| Formula | Space group | System | experiment | Functional | Remark | Result |
|---|---|---|---|---|---|---|
| InOBr | Pmmn | - | - | r2SCAN+rVV10 | - | calculated Kane energy of the transition across the least direct gap 2.37 eV |
| LiCaAlF6 | P6322 | - | LiCaAlF6 (P-31c): volume 11.63 Å³/atom (diffraction) | r²SCAN | - | volume 11.6 Å³ per atom |
| V2BaH6 | Fd-3m, cubic | - | - | r²SCAN | - | density 4.22 g/cm³; cohesive energy 3.26 eV/atom |
| CaNiTe2O6 | C2/c, monoclinic | - | - | r2SCAN+U | - | volume 16.2 Å³ per atom |
| 1T-lithium titanium disulfide | - | - | - | r2SCAN+rVV10 | - | density 3.11 g/cm³; energy above competing phases -37 meV/atom; cohesive energy 4.82 eV/atom; states at Fermi level 0.33 per eV per atom |
| Hg3Zr(100) surface | Pm-3m, cubic | - | - | GGA-PBE | - | surface energy 0.83 J/m² |
| MoNbSSeTe2 | P3m1, trigonal | SL with (m, n) = (1, 1) | - | GGA-PBE | doubtful | density of states within about 0.4 eV of the Fermi level 0.463 states/eV per atom |
| Ta6Ni2C3S6 | C2/m, monoclinic | - | - | r2SCAN+rVV10 | - | net moment 0.00 μB per atom |
| sodium metaantimonite (NaSbO2) | C2/c, monoclinic | - | - | r2SCAN+rVV10 | - | net moment 0.00 μB per atom |
| SnSiSe4 | P2 | - | - | TPSS | - | hole mass (harmonic mean over directions) 1.051 m_e |
| NiCo2Nb | P4/mmm, tetragonal | Zr incorporated on the Nb sublattice (ZrNb), 25% Zr substitution | - | r²SCAN | doubtful: the average over energy may be far from the value at the Fermi level itself, and can even change the other way | spin polarisation near the Fermi level -68.00 % |
| TaRuCo2 | P4/mmm | - | - | GGA-PBEsol | - | resistivity times mean free path, ρλ (mean over directions) 6.535 10⁻¹⁶ Ω m²; resistivity times mean free path, ρλ (in the basal plane) 7.074 10⁻¹⁶ Ω m²; resistivity times mean free path, ρλ (along c) 5.671 10⁻¹⁶ Ω m²; Poisson's ratio (Hill average) 0.285; longitudinal speed of sound in a polycrystal 5.966 km/s; transverse speed of sound in a polycrystal 3.272 km/s |
| cadmium dichloride (CdCl2) | R-3m, rhombohedral | - | - | r2SCAN+rVV10 | - | net moment 0.00 μB per atom |
| ZnBeSe2 | R3m, rhombohedral | +0.5% (0001) biaxial strain | - | HSE06@PBE | - | calculated smallest direct gap 3.388 eV |
| WZrSi | P3m1, trigonal | - | - | WC | - | volume 17.9 Å³ per atom |
| CuCrB | Cmcm, orthorhombic | - | - | r²SCAN | - | density 7.24 g/cm³; energy above competing phases 132 meV/atom; cohesive energy 4.67 eV/atom; states at Fermi level 0.30 per eV per atom |